Calculated properties

At the DFT-r2SCAN level, Zr2N2O (No. 139) shows a direction-averaged optical dielectric constant of 5.296, an isotropically averaged refractive index n(λ → ∞) of 2.301 and an extraordinary minus ordinary refractive index of -0.378.

At the r2SCAN+rVV10 level, Sr3In8Sn3 (No. 71) shows a bulk elastic modulus of 44 GPa.

According to DFT-r2SCAN, alpha-PbO2-type germanium dioxide (-0.75% (001) biaxial strain) has an atomic volume of 9.0 Å^3/atom. In the lab, unstrained GeO2 (P42/mnm) shows a volume of 9.20 Å³/atom (diffraction).

According to r2SCAN+rVV10, a-Ta–Hf–Y–O (20.8 at.% Ta, 5.5 at.% Hf, 4.3 at.% Y and 69.4 at.% O) (remark: a learned potential made the glass) has a density d of 7.66 g/cm3.

According to MACE-MPA-0 (machine-learned potential), Ca6NAsBi2 (No. 225) has a longitudinal wave velocity of the polycrystalline aggregate of 4.305 km/s, a speed of sound (shear waves, polycrystal) of 2.371 km/s and a Debye characteristic temperature from elastic data of 259.2 K.

According to r2SCAN+rVV10, a-Si–B–Zr–O (18.8 at.% Si, 12.8 at.% B, 3.9 at.% Zr and 64.5 at.% O) (remark: a learned potential made the glass) has a volumetric mass density of 2.482 g/cm3, an E-modulus of 53.354 GPa, a mean cation coordination number of 3.816, a mean bond distance of 1.613 Å and an E_form of -2.886 eV/atom.

At the DFT-HSE06 level, the (001) surface of Nb4InTe4Se4 (F-43m) (5.5 Å film) shows a WF of 4.89 eV.

At the DFT-r2SCAN level, Bi5CoFe4O15 (R3c) shows a net magnetic moment μ of 0.00 μB/atom.

According to the RPA on the spins' coupling (on r2SCAN+U's orbitals), Rb2SrMn4P4 (No. 139) has a RPA ferromagnetic stabilization energy of -475 meV per magnetic atom.

At the DFT-r2SCAN level, Mg5ZrIr6 (No. 65) shows an imaginary part of the interband dielectric function at 3 eV of 11 and an imaginary part of the interband dielectric function at 5 eV of 8.6.

At the DFT-r2SCAN level, CaNi2Sb2 (No. 12) shows a reflection dip wavelength λ_dip of 450 nm and a reflectance at the dip of 34 %.

At the r2SCAN+rVV10 level, KCdPS4 (No. 11) shows an EFG tensor eigenvalue Vzz for P of 0.32 ×10²¹ V/m² and an EFG asymmetry parameter η at the P site of 0.62.

According to r2SCAN+rVV10, Tl3Mn2USe6 (No. 12) has an EFG tensor eigenvalue Vzz for Mn of 0.29 ×10²¹ V/m², an EFG asymmetry parameter η at the Mn site of 0.10, a Mn quadrupolar coupling constant CQ (absolute value) of 2.35 MHz and a highest zero-field quadrupole resonance frequency of the Mn nuclei of 0.703 MHz.

At the DFT-r2SCAN level, LaHfTaO6 (No. 163) shows an electron Fröhlich coupling constant of 5.11, a binding energy of the electron polaron of 370 meV, a Fröhlich coupling constant α for holes of 4.40, a hole polaron binding energy of 322 meV and an effective LO phonon energy ħω_LO of 68 meV.

At the PET-OMat-S+D3(BJ) (machine-learned potential) level, ZrSHCl (No. 160) (+2.4% strain applied along the [1-100] axis) shows a lowest zone-center optical phonon frequency (negative if imaginary) of 178.5 cm⁻¹.

At the DFT-HSE06 level, MnF4 (P21/c) shows a theoretical minimum direct band gap of 4.50 eV.

At the DFT-r2SCAN level, Ti6GaSn2 (No. 189) shows a normalized volume derivative of the magnetic moment, (V/M)(dM/dV) of 7.12 and a bulk modulus −V(∂P/∂V) of 112 GPa.

According to r2SCAN+rVV10, Rb2KNpS4 (No. 10) has a theoretical E_gap of 0.84 eV.

According to r2SCAN+rVV10, Rb2Ac2HfS6 (C2/m) has a heat of formation of -2.04 eV/atom.

According to r2SCAN+U, cubic perovskite lanthanum manganite has a CIE 1976 lightness of 43, a CIE 1976 a* coordinate of 17, a b* of 22 and a C*ab of 28.

At the DFT-r2SCAN level, the (110) face of Cr3Si-type trimolybdenum silicide shows a WF of 4.58 eV.

According to DFT-r2SCAN, CaLaMgTaO6 (No. 7) (remark: signs depend on the cell's orientation) has an electronic contribution to the Pockels coefficient r42 of -0.54 pm/V, an electronic contribution to the Pockels coefficient r23 of -0.54 pm/V, an electronic contribution to the Pockels coefficient r51 of 0.42 pm/V, an electronic contribution to the Pockels coefficient r13 of 0.41 pm/V, an electronic contribution to the Pockels coefficient r11 of -0.16 pm/V and an electronic contribution to the Pockels coefficient r31 of 0.13 pm/V.

According to DFT-HSE06, MoSi5Ge6 (No. 156) has a theoretical E_gap of 0.00 eV.

At the r2SCAN+rVV10 level, cubic CaO (100)/orthorhombic Na2PtO2 (001) shows a work of separation W_sep of 0.601 J/m², a shortest distance across the interface of 2.37 Å and an interface dipole potential step ΔV of 0.697 eV.

At the r2SCAN+rVV10 level, K2ZrBr2Cl4 (C2/m) shows an EFG tensor eigenvalue Vzz for Cl of 4.07 ×10²¹ V/m², an EFG asymmetry parameter η at the Cl site of 0.05, a Cl quadrupolar coupling constant CQ (absolute value) of 8.03 MHz and a highest zero-field quadrupole resonance frequency of the Cl nuclei of 4.02 MHz.

According to DFT-r2SCAN, Zn2NBr (No. 33) has a refractive index for light polarized along the a axis of 2.166, a refractive index for light polarized along the b axis of 2.211 and a n (E ∥ c) of 2.225.

At the DFT-r2SCAN level, NiPd6Sn (No. 123) shows an atomic volume of 15.1 Å^3/atom.

According to r2SCAN+U, cubic perovskite strontium manganite has a valence-band separation Ev1 − Ev2 within the VBM spin channel of 0.00 eV.

At the DFT-r2SCAN level, Tb2CrN4 (No. 11) shows a dNN(Cr–N) of 1.70 Å and a dNN(Tb–N) of 2.35 Å.

According to DFT-r2SCAN, MgCrV3S8 (No. 160) has a g(EF) of 0.45 per eV per atom.

At the r2SCAN with HSE06 band edges level, a F vacancy in Ba3Sc(CO3)F7 (No. 63) (Wyckoff position 16h (0.12, 0.24, 0.5)) shows an emission bandwidth at room temperature for hole capture by a center of charge 0 of 0.74 eV.

At the HSE12s level, LiTiPtGa (No. 216) shows a theoretical E_gap of 1.59 eV.